First-principles data

GFN1-xTB (tight binding) run on GaN finished: volume per atom = 13.0 A^3/atom [observed: volume = 11.52 Å³/atom (diffraction)]
PBE run on MgGeAs2 (#122) finished: volume per atom = 25.5 A^3/atom
r2SCAN run on BaMnAgAs2 (I-4m2) finished: volume per atom = 23.8 A^3/atom
r2SCAN run on CdNa7BC57 (#1) finished: volume per atom = 11.2 A^3/atom
PBE run on PuS (Fm-3m) finished: volume per atom = 22.3 A^3/atom [observed: volume = 21.27 Å³/atom (diffraction)]
r2SCAN run on Li5MnN4 (Pmmn) finished: volume per atom = 9.8 A^3/atom
r2SCAN run on Mo2Nb2Sr3BaO12 (#81) finished: volume per atom = 13.2 A^3/atom
LDA run on rock-salt PbSe (Fm-3m), -2.4% biaxial strain in the (001) plane finished: volume per atom = 25.8 A^3/atom [observed: unstrained PbSe (Fm-3m): volume = 28.67 Å³/atom (298 K, diffraction)]